First-principles data

DFT-HSE06 gives Sr₂N₂I (No. 15) a largest sphere-integrated N moment magnitude of 0.14 μ_B.

DFT-HSE06 predicts that K4IO6 (R-3c) has a largest sphere-integrated O moment magnitude of 0.16 μ_B.

DFT-HSE06 gives spinel LiGaCr₄O₈ a largest sphere-integrated Cr moment magnitude of 2.42 μ_B.

DFT-HSE06 gives RbMoCl₆ (No. 8) a largest sphere-integrated Mo moment magnitude of 0.69 μ_B.

DFT-HSE06 predicts that Ni3VSe4 (P-43m) has a largest sphere-integrated Ni moment magnitude of 0.95 μ_B and a largest sphere-integrated V moment magnitude of 0.13 μ_B.

DFT-HSE06 gives V₄O₅F₇ (No. 1) a largest sphere-integrated V moment magnitude of 0.78 μ_B and a largest sphere-integrated O moment magnitude of 0.13 μ_B.

DFT-HSE06 gives Na₃Mn₂O₆ (No. 5) a largest sphere-integrated Mn moment magnitude of 2.63 μ_B and a largest sphere-integrated O moment magnitude of 0.28 μ_B.

DFT-HSE06 gives PbMgCoF₆ (No. 163) a largest sphere-integrated Co moment magnitude of 2.66 μ_B.

DFT-HSE06 predicts that CoH10As4O16 (P-1) has a largest sphere-integrated Co moment magnitude of 2.63 μ_B.

DFT-HSE06 predicts that FeSn3(PO4)6 (R3) has a largest sphere-integrated Fe moment magnitude of 4.06 μ_B and a largest sphere-integrated O moment magnitude of 0.37 μ_B.

DFT-HSE06 gives GaCrAsO6 (P42nm) a largest sphere-integrated Cr moment magnitude of 1.72 μ_B.

DFT-HSE06 gives K2NaFeF6 (Fm-3m) a largest sphere-integrated Fe moment magnitude of 4.12 μ_B.

DFT-HSE06 gives KCaMoF₆ (No. 163) a largest sphere-integrated Mo moment magnitude of 1.76 μ_B.

Measurements on BaNi2V2O8 (R-3) find an ordered moment of 1.55 μB (for Ni, 8 K, neutron powder diffraction). DFT-HSE06 predicts that barium nickel vanadate (No. 148) has a largest sphere-integrated Ni moment magnitude of 1.70 μ_B.

DFT-HSE06 gives CaCo2(P2O7)2 (P1) a largest sphere-integrated Co moment magnitude of 3.15 μ_B and a largest sphere-integrated O moment magnitude of 0.13 μ_B.

DFT-HSE06 gives Gd₂MnSbO₇ (No. 74) a largest sphere-integrated Gd moment magnitude of 6.86 μ_B and a largest sphere-integrated Mn moment magnitude of 3.42 μ_B.

DFT-HSE06 gives cobalt(II) arsenate (No. 14) a largest sphere-integrated Co moment magnitude of 2.62 μ_B.

DFT-HSE06 predicts that Rb₂K₄Co₂O₅ (No. 136) has a largest sphere-integrated Co moment magnitude of 2.39 μ_B and a largest sphere-integrated O moment magnitude of 0.16 μ_B.

DFT-HSE06 gives Ba2CaCoV2F14 (C2/c) a largest sphere-integrated Co moment magnitude of 2.63 μ_B and a largest sphere-integrated V moment magnitude of 1.52 μ_B.

DFT-HSE06 predicts that Ba₂RuNbO₆ (No. 225) has a largest sphere-integrated Ru moment magnitude of 0.64 μ_B.

DFT-HSE06 gives Ti₂VO₅ (No. 15) a largest sphere-integrated V moment magnitude of 2.05 μ_B.

DFT-HSE06 predicts that Cs₂TiF₅ (No. 47) has a largest sphere-integrated Ti moment magnitude of 0.71 μ_B.

DFT-HSE06 predicts that Be₃Fe₄Si₃O₁₂Se (No. 3) has a largest sphere-integrated Fe moment magnitude of 3.37 μ_B.

DFT-HSE06 gives Li4(O2)3 (Cc) a largest sphere-integrated O moment magnitude of 0.32 μ_B.

DFT-HSE06 predicts that CaEuV₂O₆ (No. 31) has a largest sphere-integrated Eu moment magnitude of 6.26 μ_B and a largest sphere-integrated V moment magnitude of 1.02 μ_B.

DFT-HSE06 gives Na₄ZnCr₃O₈ (No. 166) a largest sphere-integrated Cr moment magnitude of 2.45 μ_B.

DFT-HSE06 predicts that K₂MnIn₂O₆ (No. 12) has a largest sphere-integrated Mn moment magnitude of 2.77 μ_B.

DFT-HSE06 gives Rb₃Mo₂Cl₉ (No. 194) a largest sphere-integrated Mo moment magnitude of 1.96 μ_B.

DFT-HSE06 gives CaTiF₅ (No. 15) a largest sphere-integrated Ti moment magnitude of 0.70 μ_B.

DFT-HSE06 gives CeSeS (No. 71) a largest sphere-integrated Ce moment magnitude of 0.91 μ_B.

DFT-HSE06 gives Mn₆O₅F₇ (No. 1) a largest sphere-integrated Mn moment magnitude of 4.05 μ_B and a largest sphere-integrated F moment magnitude of 0.13 μ_B.

DFT-HSE06 predicts that Cu₃ZnCr₄O₁₂ (No. 204) has a largest sphere-integrated Cr moment magnitude of 2.27 μ_B.